* ScIn2TaO6 (P312): r²SCAN magnetic moment 0.00 μB/atom
* Gd<sub>3</sub>CdAlS<sub>7</sub> (P6<sub>3</sub>, #173): r2SCAN shifted to the HSE06 gap threshold energy for direct absorption of 1 per micrometer 3.39 eV, calculated energy difference ΔE (absorption onset minus band gap) 0.08 eV, threshold energy for direct absorption of 10 per micrometer 3.55 eV, direct-transition absorption coefficient α(589 nm) 0.00 per μm, photovoltaic efficiency limit of a 0.5 μm film from direct optical transitions 1.8 %
* Li<sub>2</sub>Ga<sub>7</sub> (R3m, #160): HSE calculated minimum direct energy gap 0.87 eV
* Ba<sub>2</sub>Hf<sub>7</sub>O<sub>16</sub> (R-3, #148): PBE0, of the electrons alone, at long wavelengths optical anisotropy Δn 0.040, refraction index 2.023
* CF<sub>4</sub> (I-43m, #217): QSGW with the vertex vertex-corrected QSGW band gap 16.41 eV, minimum direct band gap from QSGW with vertex corrections 16.89 eV
* In2Al2PAs3 (P3m1), -1.2% biaxial strain in the (10-10) plane: r²SCAN min. optical phonon freq. at Γ (imag. as negative) 41.90 cm⁻¹
* B<sub>2</sub>PAs (R3m, #160), under biaxial strain of +2.4% in the (10-10) plane: r2SCAN-L cell volume per atom 13.2 Å³ per atom
* Sn<sub>2</sub>GeSi (P3m1, #156), under biaxial strain of +0.75% in the (11-20) plane: r²SCAN density of electronic states g(E) within roughly 0.2 eV on either side of the Fermi level 0.207 states/eV per atom, mean Fermi velocity ⟨v<sub>F</sub>⟩ 4.498 10⁵ m/s, total energy per atom referenced to zero strain 0.896 meV/atom, average in-plane stress (σ<sub>xx</sub> + σ<sub>yy</sub>)/2 (tensile > 0) 0.819 GPa
* Cu<sub>3</sub>SnO<sub>4</sub> (I-42m, #121): r2SCAN+U enthalpy of formation -0.88 eV per atom
* Y<sub>5</sub>Mg<sub>3</sub> (P4/mmm, #123): r²SCAN AFM–PM transition temperature T<sub>N</sub> 95 K, mean-field ordering temperature 248 K, paramagnetic Curie temperature θ<sub>p</sub> 233 K, bandwidth of the spin-wave dispersion 493 meV
* RbCuF<sub>5</sub> (P4/mmm, #123): r²SCAN EFG V<sub>zz</sub> (Rb) 0.80 ×10²¹ V/m², EFG asymmetry parameter η at the Rb site 0.00, abs(C<sub>Q</sub>) for Rb 2.57 MHz, Rb NQR frequency ν<sub>NQR</sub> (highest line) 1.29 MHz, EFG V<sub>zz</sub> (Cu) -6.27 ×10²¹ V/m², EFG asymmetry parameter η at the Cu site 0.00
* Sn2BiTe (R-3m): GGA-PBEsol enthalpy of formation -0.07 eV per atom
* GeS<sub>2</sub> (P2<sub>1</sub>/c, #14): r2SCAN+rVV10 cell volume per atom 24.2 Å³ per atom [experiment: GeS2 (I-42d): volume = 22.88 Å³/atom (diffraction)]
* SrCa<sub>2</sub>BiN (P4/mmm, #123): r2SCAN+rVV10 and r2SCAN wavenumber of the most intense infrared band 270 cm⁻¹, IR intensity of the most intense mode 2965 km/mol, total infrared absorption intensity 5139 km/mol, wavenumber of the highest-lying longitudinal polar phonon 407 cm⁻¹
* Sn<sub>3</sub>Ge<sub>12</sub>Pb (P3m1, #156), +0.5% [11-20] uniaxial strain: r²SCAN mean transverse normal strain -0.124 %
* ZnAl<sub>2</sub>Se<sub>4</sub> (I-4, #82): LDA cell volume per atom 22.7 Å³ per atom [experiment: volume = 23.58 Å³/atom (diffraction)]
* NiPt<sub>4</sub>Cu (P4/mmm, #123): r²SCAN calculated band gap 0.00 eV
* Rb<sub>2</sub>MnBr<sub>2</sub>Cl<sub>2</sub> (Cmm2, #35), superlattice with 2/2 periodicity: LDA (remark: not the ground state) magnetic moment 0.71 μB/atom
* non-crystalline gallium germanium zinc oxide (Ga<sub>0.43</sub>Ge<sub>0.3</sub>Zn<sub>0.27</sub>O<sub>1.515</sub>): r2SCAN+rVV10 (remark: a learned potential made the glass) harmonic phonon specific heat at 100 K 0.216 J/g·K, harmonic phonon specific heat at 150 K 0.315 J/g·K, harmonic phonon specific heat at 200 K 0.392 J/g·K, harmonic phonon specific heat at 250 K 0.451 J/g·K, harmonic phonon specific heat at 300 K 0.495 J/g·K, harmonic phonon specific heat at 400 K 0.555 J/g·K
* chalcopyrite ZnSnN2 (I-42d), N vacancy, in equilibrium with the phases into which the crystal would decompose: r2SCAN with HSE06 band edges formation energy in the +1 charge state with the Fermi level at the valence band maximum -0.34 eV, formation energy in the 0 charge state with the Fermi level at the valence band maximum 0.83 eV
* GeAs<sub>2</sub>O<sub>7</sub> (P-1, #2): r²SCAN mean Bader atomic volume of germanium 5.8 Å³, mean Bader atomic volume of arsenic 7.6 Å³, mean Bader atomic volume of oxygen 14.8 Å³
* CdTeO<sub>4</sub> (Pmn2<sub>1</sub>, #31): GGA-PBEsol (remark: without LO-TO splitting) maximum zone-center phonon frequency (no LO-TO splitting) 803 cm⁻¹
* Ni<sub>3</sub>Cu (P-6m2, #187): r2SCAN+SOC total spin magnetisation (μ₀M_spin) 0.51 T
* Ag4Cl2IBr (Ama2): LDA (remark: doubtful: it includes the strain energy of another functional's geometry) enthalpy of formation -0.40 eV per atom
* Sr<sub>3</sub>Pd<sub>2</sub>Sn<sub>3</sub> (C2/m, #12): r²SCAN ω<sub>p</sub> 3.50 eV, root-mean-square Fermi velocity 5.02 ×10⁵ m/s, ρ<sub>0λ</sub> product 22.5 ×10⁻¹⁶ Ω m², ω<sub>p</sub>,min 2.46 eV, maximum plasma energy ħω_p 4.21 eV, resistivity–mean free path product along the best axis 17.9 ×10⁻¹⁶ Ω m²
* Sr3TeS2 (Immm), N on Te's site, in the growth that favours it most: r2SCAN+rVV10 with HSE06 band edges formation energy (E<sub>F</sub> = E<sub>g</sub>/2) 1.56 eV
* non-crystalline Si-La-O (cation ratio Si:La = 93:7): r2SCAN+rVV10 (remark: a learned potential made the glass; the cells have voids) harmonic phonon specific heat at 100 K 0.245 J/g·K, harmonic phonon specific heat at 150 K 0.378 J/g·K, harmonic phonon specific heat at 200 K 0.490 J/g·K, harmonic phonon specific heat at 250 K 0.584 J/g·K, harmonic phonon specific heat at 300 K 0.663 J/g·K, harmonic phonon specific heat at 400 K 0.784 J/g·K
* Ca<sub>6</sub>PdPt<sub>2</sub> (Immm, #71): r²SCAN cell volume per atom 28.2 Å³ per atom
* CaAl<sub>2</sub>Te<sub>4</sub> (I422, #97): r2SCAN+rVV10 shifted to the HSE06 gap calculated energy difference ΔE (absorption onset minus band gap) 0.89 eV, threshold energy for direct absorption of 10 per micrometer 3.20 eV, direct-transition absorption coefficient α(589 nm) 0.00 per μm, photovoltaic efficiency limit of a 0.5 μm film from direct optical transitions 4.4 %
* Hf4C2BiS (P-6m2): r²SCAN 400–700 nm absorption cross section per volume of a sphere in water in the small-particle limit 19 μm²/μm³, 700–1350 nm absorption cross section per volume of a sphere in water in the small-particle limit 5.0 μm²/μm³
* CoMn<sub>2</sub>O<sub>6</sub> (Cmce, #64): r2SCAN+U+rVV10 (remark: elastically unstable) elastic modulus c<sub>44</sub> -6.6 GPa, elastic modulus c<sub>55</sub> 20.5 GPa, elastic modulus c<sub>66</sub> 138 GPa
* Ga<sub>8</sub>As<sub>7</sub>P (F-43m, #216): r²SCAN (remark: signs depend on the cell's orientation) ionic Pockels tensor component r<sub>41</sub>^ion -0.90 pm/V